DFT results

With PBE, we obtain for RbNiIO6 [P312, No. 149] an atomic volume of 16 Å³ per atom.
Calculations on brownmillerite-type Ca2Al2O5 with PBE yield an atomic volume of 12 Å³ per atom.
Calculations on Ga2Cu [P-3m1, No. 164] with WC yield an atomic volume of 15 Å³ per atom. Experiment gives Ga2Cu (P4/mmm) a volume of 15.59 Å³/atom (diffraction).
With r²SCAN, we obtain for YHSe [P-6m2, No. 187] an atomic volume of 17 Å³ per atom.
With r²SCAN, we obtain for Ga2AlN3 [P3m1, No. 156] (+2% biaxial strain in the (0001) plane) an atomic volume of 11 Å³ per atom.
With LDA, we obtain for Al3Ga3WO12 [R3, No. 146] (at 3 GPa) an atomic volume of 9 Å³ per atom.
With HSE06+D3, we obtain for RbMg2InCl6 [P21/m] an atomic volume of 24 Å³ per atom.
With r²SCAN, we obtain for LiPdPb [Cmcm, No. 63] an atomic volume of 18 Å³ per atom.
Calculations on B3 AlP (+1% biaxial strain in the (001) plane) with PBEsol yield an atomic volume of 21 Å³ per atom.
With r²SCAN, we obtain for NiBC3N3 [Imma] an atomic volume of 11 Å³ per atom.
With r²SCAN+rVV10, we obtain for CsMgF3 [Pm-3m, No. 221] an atomic volume of 15 Å³ per atom.
Calculations on Sc2BC2 [I4/mmm, No. 139] with PET-OMAD-S (machine-learned potential) yield an atomic volume of 12 Å³ per atom.
With PBE, we obtain for HP3-SiS2 (-4.5% biaxial strain in the (001) plane) an atomic volume of 22 Å³ per atom. When unstrained SiS2 (I-42d) is measured, the volume is 21.34 Å³/atom (diffraction).
With r²SCAN+rVV10, we obtain for RbAg2VSe4 [I-42m, No. 121] an atomic volume of 27 Å³ per atom.
With optB88-vdW, we obtain for vacancy-ordered double perovskite Cs2SnBr6 [Fm-3m, No. 225] an atomic volume of 36 Å³ per atom.
With r²SCAN+rVV10, we obtain for CsPbBrCl2 [P4/mmm, No. 123] an atomic volume of 37 Å³ per atom.
With r²SCAN, we obtain for YVO3 [Pnma] an atomic volume of 11 Å³ per atom. Measurements on it find a volume of 11.14 Å³/atom (diffraction).
Calculations on (S2IF2)(BF4) [P1, No. 1] with r²SCAN+D3 yield an atomic volume of 19 Å³ per atom.
With r²SCAN, we obtain for GaGeVO6 [C2] an atomic volume of 18 Å³ per atom.
Calculations on Na2AlO2 [R-3m, No. 166] with PBEsol yield an atomic volume of 13 Å³ per atom.
With PBEsol, we obtain for YLuPt2Sb2 [P-4m2, No. 115] an atomic volume of 23 Å³ per atom.
With PET-OMAD-S (machine-learned potential), we obtain for SrRh2P2 [I4/mmm, No. 139] an atomic volume of 18 Å³ per atom.
Calculations on Ge3Ir2Se3 [R-3] with r²SCAN+rVV10 yield an atomic volume of 20 Å³ per atom.
With PBEsol, we obtain for La2Ni2I [P-6m2, No. 187] an atomic volume of 25 Å³ per atom.
With r²SCAN, we obtain for BaNiN [P42/mmc] an atomic volume of 19 Å³ per atom. In experiments on BaNiN (Pnma), the volume is 19.89 Å³/atom (diffraction).
Calculations on TiMg [R-3m, No. 166] with PBE yield an atomic volume of 19 Å³ per atom.
Calculations on SrLaMnO4 [I4mm, No. 107] with r²SCAN yield an atomic volume of 13 Å³ per atom.
Calculations on Hg2OCl [C2/c] with HSE06 yield an atomic volume of 21 Å³ per atom. In experiments on it, the volume is 20.13 Å³/atom (diffraction).
With r²SCAN, we obtain for TbNiAl [P-62m] an atomic volume of 18 Å³ per atom. As measured, it has a volume of 18.21 Å³/atom (diffraction).
Calculations on AgAlCl4 [Pmn21] with r²SCAN yield an atomic volume of 26 Å³ per atom.
Calculations on AgVWO6 [Cm, No. 8] with r²SCAN yield an atomic volume of 13 Å³ per atom.
With PET-OMAD-S (machine-learned potential), we obtain for Cd3HgS4 [P-4m2, No. 115] an atomic volume of 25 Å³ per atom.